## L11 PtCu
LDA results
remark: doubtful
density of states within about 0.2 eV of the Fermi level: 0.395 states/eV per atom

## Au2 Y3 (space group P4/mbm, #127)
PBEsol results
formation energy: -0.7 eV per atom

## rhombohedral Al₄C₃, +1% biaxial strain parallel to (0001)
PBEsol results
elastic constant C33: 362.1 GPa
elastic constant C44: 105.0 GPa
energy relative to the unstrained cell: 2.880 meV/atom
mean in-plane stress, positive in tension: 4.145 GPa
Poisson's ratio (Hill average): 0.210
longitudinal speed of sound in a polycrystal: 10.17 km/s

## CsFeF6 (space group R-3)
r²SCAN+U results
formation energy: -2.3 eV per atom

## rock-salt ScS (space group Fm-3m)
PBEsol results
density of states within about 0.4 eV of the Fermi level: 0.488 states/eV per atom

## Co1 H5 Mn2 Na1 P1 (space group I4mm, #107)
r²SCAN+rVV10 results
formation energy: -0.3 eV per atom

## Be2 Ti1 Zn1 (space group R3̄m, #166)
PBEsol results
formation energy: -0.1 eV per atom

## H3 Na1 O3 Zr2 (space group R3m, #160)
r²SCAN+rVV10 results
lowest optical vibration: 93 cm⁻¹
highest vibration at Γ, with the longitudinal shift: 1496 cm⁻¹
frequency of Na in step with its own copies: 150 cm⁻¹

## NaAg(CN)2 (space group C2/m)
HSE06 results
computed band gap: 3.7 eV

## MnOs (space group P4/mmm)
PBEsol results
largest atomic moment: 1.96 μB
magnetisation: 0.00 T
size of the spin polarisation at Fermi level: 0.0 %
lead of parallel spins over the best other order: -299 meV per magnetic atom

## CuCl (space group Cmme)
r²SCAN+rVV10 results
volume: 21 Å³ per atom
lab value: CuCl (P63mc): volume 21.25 Å³/atom (diffraction)

## wurtzite InN (space group P63mc), at 6 GPa
PBEsol results
change in volume: -3.963 %

## ordered FeSe₀.₅S₀.₅ (space group P6̄m2, #187), at the lattice parameters of Ti₂SeS
PET-OMat-S (machine-learned potential) results
remark: without LO-TO splitting
highest zone-center phonon frequency: 231 cm⁻¹

## Ir1 P1 Se1 (space group Pmn2₁, #31)
r2SCAN results
volume: 17 Å³ per atom

## C1 W1 Zr1 (space group P3m1, #156)
PBEsol results
lowest optical phonon at the zone centre (negative if imaginary): 132.6 cm⁻¹

## Al1 B2 N3 (space group I4̄m2, #119), -0.5% biaxial strain parallel to (100)
GLLB-SC results
computed band gap: 5.4 eV

## ordered Mg₀.₅Zn₀.₅O (space group R3m, #160), +0.75% biaxial strain parallel to (0001)
rigid-ion Morse (force field) results
lowest optical phonon at the zone centre (negative if imaginary): 116.1 cm⁻¹

## Co9 O1 (space group P3̄m1, #164)
PBE results
formation energy: -0.1 eV per atom

## Al1 Br6 Fe1 (space group R3, #146)
r2SCAN results
density: 4.05 g/cm³
energy above competing phases: -1 meV/atom
cohesive energy: 3.00 eV/atom

## KBaCaPt (space group P3m1)
r2SCAN results
density: 3.67 g/cm³
cohesive energy: 3.16 eV/atom
states at Fermi level: 0.46 per eV per atom

## Li1 Pt2 Zr1 (space group P4/mmm, #123)
r2SCAN results
density: 12.57 g/cm³
energy above competing phases: 32 meV/atom
cohesive energy: 5.61 eV/atom
states at Fermi level: 0.31 per eV per atom

## K4 O3 Rb2 (space group P3̄m1, #164)
r2SCAN results
formation energy: -1.1 eV per atom

## Be1 Li1 Sb1 (space group P4/nmm, #129)
PBEsol results
remark: doubtful
lowest optical phonon at the zone centre (negative if imaginary): 15.97 cm⁻¹
mean electronic relative permittivity: 11.81
long-wavelength refractive index (mean over directions): 3.437

## Co3 Mg1 Ni1 O8 (space group R3m, #160)
r²SCAN+U results
formation energy: -1.3 eV per atom